Calculated properties

Formula	Symmetry	Case	Functional	Result	expt.
MoRu6Ga5	Immm	-	r²SCAN	absorption cross section per unit volume of a small sphere in water from 400 to 700 nm 9.4 μm²/μm³; absorption cross section per unit volume of a small sphere in water from 700 to 1350 nm 5.0 μm²/μm³	-
AuNi4Sc	F-43m, no. 216	-	PBEsol+DMFT	calculated band gap E_g 0.00 eV	-
FeZrSi2	Pnma, no. 62	-	r²SCAN	number of 4d electrons per zirconium atom in filled states 3.3; zirconium 4d band centre (filled states only, Fermi level at zero) -2.90 eV; number of 3d electrons per iron atom in filled states 7.1; iron 3d band centre (filled states only, Fermi level at zero) -1.82 eV; number of 3p electrons per silicon atom in filled states 2.8; silicon 3p band centre (filled states only, Fermi level at zero) -4.06 eV	-
BaMg3	P63/mmc	-	SCAN+rVV10	electronic DOS in a window of about ±0.2 eV centered on the Fermi energy 0.962 states/eV per atom	-
Fe3RhPt2	P3m1	-	MACE-MPA-0 (machine-learned potential)	G_Hill 51.67 GPa; aggregate Young's modulus Y (VRH) 141.0 GPa; elastic stiffness constant C11 289.1 GPa; elastic stiffness constant C12 162.9 GPa; elastic stiffness constant C13 102.0 GPa; elastic stiffness constant C33 259.6 GPa	-
AlIrNbLi	F-43m, no. 216	-	optB86b-vdW	softest optical mode frequency at q = 0 (negative if unstable) 194.8 cm^-1	-
Pt3Al	I4/mcm	Mo substituting for Al, 1 in 8	r²SCAN	substitutional energy 1.85 eV	-
Ta2Zr2CN	P3m1	-	GGA-PBEsol	softest optical mode frequency at q = 0 (negative if unstable) 57.81 cm^-1; basal-plane ρ_e-ph at room temperature 61.06 μΩ-cm; phonon-limited electrical resistivity ρ_c at room temperature 104.0 μΩ-cm; electron-phonon coupling strength λ 0.594; electron mean free path at room temperature 3.097 nm	-
paraelectric Sn2P2S6	-	-	r2SCAN+rVV10	κ_L along a at room temperature (BTE, r2SCAN) 0.60 W/m-K; lattice thermal cond. κ_latt ∥ b (T = 300 K, r2SCAN, Boltzmann eq.) 0.44 W/m-K; κ_ph ∥ c (300 K, BTE, r2SCAN) 0.52 W/m-K; thermal-conductivity-weighted median phonon mean free path at room temperature from r2SCAN BTE calculations 7.5 nm; κ_L (avg., isotopically pure, 300 K, r2SCAN-BTE) 0.50 W/m-K; r2SCAN BTE 4ph share of heat-carrying phonon scattering at room temperature 24.4 %	Sn2P2S6 (Pc): thermal conductivity 0.5 W/(m K) (single crystal, 298 K, component along Cartesian axis 1)
HgMnO3	P-1	-	r2SCAN+U shifted to the HSE06 gap	calculated absorption onset relative to the band gap 0.14 eV; energy at which direct absorption first reaches 10 per micrometre 3.00 eV; direct contribution to the absorption coefficient at 589 nm 0.00 per μm; maximum theoretical PV efficiency for a 0.5-micrometer-thick absorber (direct absorption only) 8.6 %	-
CsGeO6Cl	P312, no. 149	uniaxial [11-20] strain of -0.8%	r2SCAN+D3(BJ)	calculated band gap E_g 2.81 eV	-
PuK3Sb2Se6	C2/m, no. 12	-	r2SCAN+rVV10	average QTAIM atomic volume of K 21.5 Å³; average QTAIM atomic volume of Pu 22.0 Å³; average QTAIM atomic volume of Sb 22.5 Å³; average QTAIM atomic volume of Se 36.7 Å³	-
CdPdCa	Pnma, no. 62	-	r²SCAN	Eliashberg coupling constant λ 0.21; Σλ_ν/λ for the three lowest phonon branches (ν = 1–3) 20 %; T_c 0.00 K; superconducting critical temperature T_c (anisotropic calculation) 0.00 K; electronic specific heat coefficient γ including electron-phonon enhancement 3.5 mJ/(K² mol of formula units); density of states at the Fermi level for both spins 0.41 per eV per atom	-
SnFeH	Pmma	-	GGA-PBEsol	theoretical density 8.447 g/cm^3; average distance from each atom to its closest neighbor 1.928 Å; cell parameter a 4.171 Å; lattice parameter b 3.254 Å; lattice constant c 5.086 Å; average nearest-neighbor distance at the 4-coordinate Sn site 2.427 Å	-
InTi2Hf2	Pmmn, no. 59	(2,2) superlattice	r²SCAN	formation energy per atom -0.09 eV atom⁻¹	-
GaY3O6	P21/m, no. 11	-	r²SCAN	calculated band gap E_g 3.33 eV	GaY3O6 (Cmc21): band gap 5.49 eV (powder, UV-visible absorption)